## Ca2CoTeO6 in P21/c
r2SCAN+U results
volume: 11.8 Å³ per atom

## Mg₃PtZn in Pmmn, #59
r²SCAN results
C11: 127 GPa
C12: 38.5 GPa
C13: 65.1 GPa
C22: 91.1 GPa
C23: 49.4 GPa
C33: 105 GPa

## Ca4N2S in Cmcm, at 600 K
r²SCAN results
third-order force as a percentage of the second-order force for classical thermal displacements: 23
percent 4-phonon contribution to τ⁻¹ of heat-carrying phonons: 18
percentage of lattice thermal conductivity from wave-like tunnelling: 25

## (01-12) alpha-iron sesquioxide surface
r2SCAN+U results
surface ionization energy: 6.10 eV
expt.: Fe2O3 (hematite (alpha, corundum type), R-3c): surface ionisation energy 6.6 eV (film, photoelectron spectroscopy)

## Sr₂Ca₂CuCo₃O₁₂ in Pm, #6
HSE06 results
calculated energy band gap: 0.00 eV

## Ga₂Al₂GeO₈ in C2/m, #12, at T = 300 K
r²SCAN results
phonon frequency below which 50% of the heat is carried: 92 cm-1
phonon frequency below which 90% of the heat is carried: 238 cm-1

## BaSr₂MgSi₂O₈ in P-3m1, #164, potassium on the barium site
r2SCAN with HSE06 band edges results
remark: further charges may be stable
number of unpaired electrons per defect of charge 0: 1
number of unpaired electrons per defect of charge -1: 0.00

## LiLuNiSn in F-43m, #216
HSE06 results
calculated energy band gap: 0.55 eV

## Pd6ZnIn3 in P21/m
r²SCAN results
nearest-neighbour Pd–Zn distance: 2.59 Å
nearest-neighbour Pd–In distance: 2.66 Å

## Ag₂CaSnCl₆ in R3, #146
HSE06+BSE results
binding energy Eb of the lowest-energy direct exciton: 1.018 eV
E_opt (first bright exciton): 3.796 eV
index of refraction at 589 nm (excitons included): 2.091

## Mg4PdIn2 in Cmmm
r²SCAN results
ε″ (interband, 0.5 eV): 79
ε″ (interband, 0.75 eV): 61
ε″ (interband, 1 eV): 55
ε″ (interband, 1.25 eV): 31
ε″ (interband, 1.5 eV): 20
ε″ (interband, 2 eV): 22

## TlYSnBr₆ in P-31c, #163
r2SCAN+rVV10 results
Vzz at the Br nucleus: -12.2 ×10²¹ V/m²
electric field gradient asymmetry η at the bromine nucleus: 0.42
magnitude of e²qQ/h at the Br site: 90.8 MHz
highest Br NQR frequency: 46.7 MHz

## Fr₃La(AsO₄)₂ in P-3m1, #164
r2SCAN shifted to the HSE06 gap results
real part of the refractive index at 589 nm with the electric field perpendicular to c: 1.77
refractive index for 589 nm light polarised parallel to the c-axis: 1.76

## C₉H₆Br₃N in P-1, #2
r2SCAN+rVV10 results
hull distance: 279 meV atom⁻¹
cohesive energy (E_coh): 4.84 eV per atom
density ρ: 2.53 g/cc

## Na₄GaCr₃O₈ in R-3m, #166
r2SCAN+U results
magnetic moment: 0.00 μB/atom

## (021) Sc₅Se₃ surface in Pnma, #62
r²SCAN results
WF: 3.18 eV

## Al₂S₃ (aluminium sulphide) in Fddd, #70
r2SCAN shifted to the HSE06 gap results
calculated absorption onset relative to the band gap: 0.86 eV
direct absorption onset at α = 10 μm⁻¹: 4.23 eV
589 nm absorption coefficient due to k-conserving transitions: 0.00 per μm
maximum theoretical PV efficiency for a 0.5-micrometer-thick absorber (direct absorption only): 2.1 %

## Mg₄Nb₂O₉ in P-3c1, #165
r²SCAN results
E_f: -3.02 eV per atom
expt.: formation enthalpy -4424 kJ/mol, or -3.057 eV/atom (powder, DSC heat of reaction of MgO with Nb2O5)

## Ca(SCN)₂ (calcium thiocyanate) in C2/c, #15, nitrogen vacancy defect
DD-RSH-CAM results
transition level ε(+1/0) measured from the VBM: 2.80 eV
transition level ε(+1/0) measured down from the CBM: 3.13 eV
transition level ε(0/-2) measured from the VBM: 3.94 eV
transition level ε(0/-2) measured down from the CBM: 2.00 eV
transition level ε(-2/-3) measured from the VBM: 5.11 eV
transition level ε(-2/-3) measured down from the CBM: 0.83 eV

## C₁₃H₁₃NOS in P2₁, #4
r2SCAN+rVV10 shifted to the HSE06 gap results
long-wavelength refractive index: 1.82
electronic contribution to the dielectric constant: 3.32
index of refraction at 589 nm: 1.89
long-wavelength refractive-index anisotropy: 0.232
Δn at 589 nm: 0.278
Abbe coefficient: 14

## Ba2CrTaO6 in Fm-3m
r2SCAN+U results
one-dimensional rms displacement of Ba atoms at 298 K: 0.067 Å
one-dimensional rms displacement of Cr atoms at 298 K: 0.053 Å
one-dimensional rms displacement of Ta atoms at 298 K: 0.049 Å
one-dimensional rms displacement of O atoms at 298 K: 0.073 Å

## PbGe9 in Cm
r²SCAN results
lowest Γ-point phonon frequency excluding acoustic modes (imaginary reported as negative): 39.90 cm-1

## C4H9PO4Se in Pc
r2SCAN+D3(BJ) results
hole effective mass (harmonic mean over directions): 1.482 mₑ

## Sr₂Hf₇O₁₆ in R-3, #148
r²SCAN results
remark: without LO-TO splitting
highest-frequency Γ mode without LO–TO splitting: 788 cm-1